DFT results

c-BAs, ε_[111] = +3%, uniaxial; SCAN; electron effective mass m*: 0.31 m_e
LiBe2N in No. 164; a learned potential, on a structure that the potential relaxed and DFT didn't; V_MLIP (MLIP-relaxed geometry, not DFT-relaxed): 9.04 Å3/atom; MLIP formation energy (MLIP-relaxed structure, no DFT relaxation): -0.402 eV/atom; machine-learned force field energy above the hull of competing phases (MLFF-optimised geometry, not optimised by DFT): 365 meV atom⁻¹
B2 RuGa in No. 221; GGA-PBE; mean density of states in a window of roughly ±0.2 eV centred on EF: 0.870 states/eV per atom; avg. Fermi velocity vF: 4.894 10⁵ m/s
MnVO3-I, double counting: following, kelvin: 600; PBEsol+DMFT at 600 K; relative spectral weight of the magnetic ions at the poorer edge of that gap: 82 %
LaSbTe in No. 129; r²SCAN+D4; net magnetic moment μ: 0.00 μB per atom
EuMn2B6 in No. 71; r2SCAN meta-GGA; shear modulus: 170 GPa; E: 392 GPa
NiCrO4 in No. 63; GGA-PBE; site magnetic moment (max.): 1.40 μ_B; spontaneous magnetization: 0.00 T; magnetic energy difference ΔE = E_other − EFM (lowest-energy other order): -40 meV per magnetic atom
gamma-MoC; anisotropic Eliashberg theory in PBEsol; superconducting critical temperature Tc (anisotropic Migdal–Eliashberg): 0.0 K; vs experiment: MoC (cubic, Fm-3m): superconducting temperature 14.3 K
InBP2 in No. 156; GGA-PBE; mean density of states in a window of roughly ±0.2 eV centred on EF: 0.102 states/eV per atom
NaBa4Sb3O in I4/mcm; r²SCAN+rVV10; calculated Kane energy at the minimum direct band gap: 0.08 eV; calculated absorption onset relative to the band gap: 0.35 eV
PbI2 in No. 12; GGA-PBE; density: 5.23 g/cm^3; energy above the lowest-energy combination of other phases: 83 meV atom⁻¹; E_coh per atom: 2.45 eV/atom; vs experiment: PbI2 (P-3m1): density 6.2 g/cm³ (300 K), cohesive energy 2.02 eV per atom (heats of formation)
Sc3Ru2Si3 in No. 193; r2SCAN meta-GGA (remark: the magnetic order is undecided); net magnetic moment μ: 0.00 μB per atom
Ba2Fe3O6Te in No. 131; r2SCAN meta-GGA; formation enthalpy: -2.09 eV/atom
AlAs, +4.5% strain along the [001] axis, no transverse cell relaxation; SevenNet-0 (machine-learned potential); lowest optical-branch frequency at the BZ center (negative for an imaginary mode): 268.5 cm⁻¹
Fe5(OH)3F7 in Cm; r²SCAN+U; density: 4.05 g/cm^3; energy above the lowest-energy combination of other phases: 5 meV atom⁻¹
MgMn4Te5 in No. 82; r²SCAN+rVV10; maximum altermagnetic splitting ΔE_max: 0.23 eV; average altermagnetic spin splitting: 0.054 eV; E(lowest non-altermagnetic order) − E(lowest altermagnetic order): 2.4 meV per magnetic atom
ordered Mg0.5Zn0.5O in No. 156, ε_[0001] = +1.5%, uniaxial; PET-OMAD-S (machine-learned potential); lattice thermal conductivity at room temperature, averaged over x, y and z: 40.47 W/(m K); lattice thermal conductivity κ⊥ (normal to c) at room temperature: 43.79 W/(m K); c-axis lattice thermal conductivity at room temperature: 33.83 W/(m K); directionally averaged lattice thermal conductivity at room temperature without isotope scattering: 43.88 W/(m K)
ordered MgSe0.75Te0.25 in No. 156, neutral vacant selenium site (site 2 of 3), 32-atom supercell; HSE06@PBE; calculated widest DOS gap near the Fermi level EF: 1.857 eV; calculated ε(lowest unoccupied) − ε(highest occupied): 1.857 eV
MoVC2 in No. 166; r2SCAN meta-GGA; formation enthalpy: -0.26 eV/atom
YSn2 in No. 65; PBEsol with the coupling to phonons; linear specific heat coefficient: 4.10 mJ/(mol K²)
TiPtBe2 in Fm-3m; r2SCAN meta-GGA; density: 9.34 g/cm^3; E_coh per atom: 5.10 eV/atom; density of states at the Fermi level: 0.678 per eV per atom
TaCuB4 in No. 191; r2SCAN meta-GGA; calculated band gap: 0.00 eV
NaSiPS in No. 24, wavelength: 1550; crystal optics for second-harmonic generation (r²SCAN's bands, shifted to HSE06's gap); birefringence Δn at 1550 nm: 0.030; shortest phase-matching SHG output wavelength: 1163 nm
CaAl2TaN4 in No. 164; r²SCAN+rVV10; spectral width of the transparent region above the lowest plasmon frequency: 1.00 eV; width of the photon-energy interval showing hyperbolic behaviour: 1.40 eV; chroma: 16; L*: 43; a* value: -3; b*: -15
SrCa2Bi2 in P-3m1; an optimally tuned hybrid (PBE-based); optimally tuned αSR: 35.1 %; spread Ω of the Wannier function used in the optimal tuning: 4.25 Å²
CuTaN2 in No. 11; GGA-PBEsol; mean atomic volume: 12.1 Å3/atom; vs experiment: CuTaN2 (R-3m): volume 12.38 Å³/atom (293 K, diffraction)
CsYCdSe3 in Cmcm; r²SCAN+rVV10; density: 5.09 g/cm^3; energy above the lowest-energy combination of other phases: -7 meV atom⁻¹; E_coh per atom: 4.04 eV/atom; vs experiment: density 5.114 g/cm³ (orthorhombic, 153 K, calculated from X-ray cell)
Ruddlesden-Popper Sr2TiO4 in I4/mmm, -1% uniaxial strain along [001]; GGA-PBEsol; mean atomic volume: 13.4 Å3/atom; vs experiment: unstrained Sr2TiO4 (I4/mmm): volume 13.58 Å³/atom (diffraction)
TaSe2, atomically thin sheet, parallel-stacked bilayer, Se on top of Se; PBE+D3(BJ); mean density of states in a window of roughly ±0.2 eV centred on EF: 0.801 states/eV per atom; interlayer binding energy of the bilayer: 0.376 J/m²
half-Heusler LiAlGe; r2SCAN meta-GGA; mean atomic volume: 17.7 Å3/atom; vs experiment: volume 17.81 Å³/atom (293 K, diffraction)
LiNi2MnO4 in No. 65; a learned potential, Reuss's bound at 300 K, on a structure that the potential relaxed and DFT didn't; Reuss bulk modulus at room temperature from a machine-learning interatomic potential: 159.6 GPa
C14 Laves phase ScTc2 in No. 194; phonons alone in PBEsol, at 300 K; electron mean free path λ (300 K): 1.9 nm